Computed values

wolframite-type NiMoO4 (P2/c), -3% biaxial strain in the (001) plane / r2SCAN+rVV10 (remark: not the ground state) / volume: 10.0 Å³/atom
Ba2 Mo2 N4 Sn1 (Immm) / r²SCAN / volume: 25.0 Å³/atom
As2 Cd1 O6 (P-31m) / PET-OMAD-S (machine-learned potential) / volume: 11.3 Å³/atom; vs experimental value: volume 10.91 Å³/atom (293 K, diffraction)
Pd1 Rb2 S2 (Immm), +0.5% uniaxial strain along [100] / GGA-PBEsol / volume: 25.7 Å³/atom
TiV2Ni9 (P4/mmm) / r²SCAN / volume: 11.1 Å³/atom
SnTiMoS6 (P3m1) / rVV10 / volume: 20.5 Å³/atom
GaMnIr2 (P4/mmm), spins parallel / GGA-PBEsol / volume: 13.6 Å³/atom
Co8 Nb1 Ta1 W2 (P3m1), -4.5% uniaxial strain along [1-100] / r²SCAN / volume: 11.8 Å³/atom
Ca2 In1 Sn2 (P4/mbm) / r²SCAN / volume: 28.7 Å³/atom
H9 Li2 Mg1 Ni3 (P-3m1) / vdW-DF-C09 / volume: 6.9 Å³/atom
C12H9BrClN3O3 (Cc) / r2SCAN+rVV10 / volume: 10.7 Å³/atom
La2 O9 Si3 (P6_3/m) / r²SCAN / volume: 14.5 Å³/atom
Ga2 Mn5 Zn1 (I4/mmm) / r²SCAN / volume: 13.9 Å³/atom
Au1 Ba2 F2 Te2 (P-4m2) / r2SCAN+rVV10 / volume: 26.1 Å³/atom
B2 Fe1 (Pnma), at 10 GPa / r²SCAN / volume: 6.9 Å³/atom; vs experimental value: B2 Fe1 (P6/mmm) at ambient pressure: volume 8.12 Å³/atom (diffraction)
Cl4 F1 Pa1 (I4/m) / r2SCAN+rVV10 / volume: 27.7 Å³/atom
Ti4Cu2O (Fd-3m) / r²SCAN / volume: 13.2 Å³/atom; vs experimental value: volume 13.35 Å³/atom (diffraction)
Ca1 Mg1 Zn1 (Pnma) / r²SCAN / volume: 24.5 Å³/atom
L12 CrPt3, -0.75% biaxial strain in the (001) plane / GGA-PBEsol / volume: 14.3 Å³/atom; vs experimental value: unstrained CrPt3 (Pm-3m): volume 14.52 Å³/atom (diffraction)
Ni0.875Zn0.125TiO3 (R-3), disordered solid solution / r2SCAN+U / volume: 10.2 Å³/atom
K6SnBr8 (R-3) / r2SCAN+rVV10 / volume: 34.3 Å³/atom
SrRh5As2 (Immm) / r²SCAN / volume: 16.8 Å³/atom
Hg3 S1 Se2 (Cmc2_1) / r2SCAN+rVV10 / volume: 27.8 Å³/atom
C3 Cr2 Yb2 (C2/m) / r²SCAN / volume: 13.3 Å³/atom